First-principles data

Hf6MoPt (I4/mmm) was studied in r2SCAN, where its electric field gradient (EFG) V_zz at molybdenum nuclei equals -5.26 ×10²¹ V/m², its quadrupole asymmetry parameter for molybdenum equals 0.00, its Mo NQCC (absolute value) equals 2.80 MHz and its highest zero-field quadrupole resonance frequency of the Mo nuclei equals 0.839 MHz. Within PBEsol, RbBr2 (I4/mmm) is found to have a lowest ω_opt(Γ) (< 0 if imaginary) of 16.10 cm⁻¹. Within r2SCAN+rVV10, Sr3Au4Sb2 (C2/m) is found to have a C44 of 28.0 GPa, a C55 of 35.3 GPa, a C66 of 25.8 GPa, a C15 of -15.1 GPa, a C25 of -22.5 GPa and a C35 of -15.1 GPa. Within PET-OMat-S (machine-learned potential), In3PAsSb (Cm) is found to have a compression modulus of 46 GPa. In5SnBi2SbTe (P1) was studied in r2SCAN, where its highest Γ-point phonon frequency of the simulation cell equals 184.0 cm⁻¹ and its mixing energy relative to In5SnSb3Te and In5SnBi3Te in the P1 structure equals 0.694 meV/atom. Within r2SCAN + spin-orbit coupling, V5Fe6Zn (Immm) is found to have a spin-only magnetisation of 0.48 T. Sn2GeSi5 (P3m1) (under biaxial strain of +0.8% in the (0001) plane) was studied in PET-OMat-S (machine-learned potential) (remark: without LO-TO splitting), where its highest optical phonon frequency at Γ equals 442 cm⁻¹. C5H6N10O (P-1) was studied in r2SCAN+rVV10 shifted to the HSE06 gap, where its photon energy at which the direct absorption coefficient reaches 1 μm⁻¹ equals 3.26 eV, its calculated energy difference ΔE (absorption onset minus band gap) equals 0.01 eV, its photon energy at which the direct absorption coefficient reaches 10 μm⁻¹ equals 3.34 eV, its optical absorption coefficient for vertical transitions at a wavelength of 589 nm equals 0.00 per μm and its η_max of an ideal 0.5 μm thick solar cell (direct transitions only) equals 2.1 %. carbon dioxide (Pa-3) was studied in rVV10, where its calculated electronic band gap equals 6.49 eV. Within PBEsol, rock-salt yttrium arsenide is found to have a ΔH_f of -1.59 eV/atom. In the lab, YAs (Fm-3m) shows a formation enthalpy of -324 kJ/mol (298 K, thermochemical tables). The (11-20) face of wurtsalt ZnZrN2 (P3m1) (d_slab = 8.2 Å) was studied in r2SCAN, where its E_surf equals 1.62 J m⁻². Within r2SCAN, La3ScSn12 (P4/mmm) is found to have a density of states at the Fermi level with spin-orbit coupling of 0.64 per eV per atom. MgHf5TiNbCo7Sb8 (R3m) was studied in r2SCAN, where its calculated electronic band gap equals 0.00 eV. MoIrPt (Imm2) was studied in r2SCAN, where its compression modulus equals 314 GPa. Within r2SCAN, Rh4GeAs3 (Pm) is found to have a Rh–As nearest-neighbor distance of 2.42 Å and a Rh–Ge nearest-neighbor distance of 2.44 Å. NiSn (P6/mmm) was studied in r2SCAN, where its bare Drude plasma energy equals 4.73 eV, its minimum unscreened ħω_p over polarizations equals 3.82 eV, its first (lowest) plasmon energy equals 15.56 eV, its Q_LSP (−ε′/ε″) at 633 nm equals 0.26, its absorptance averaged over the solar spectrum in the opaque limit equals 41 % and its visible light transmission (VLT) through a 10 nm film equals 36 %.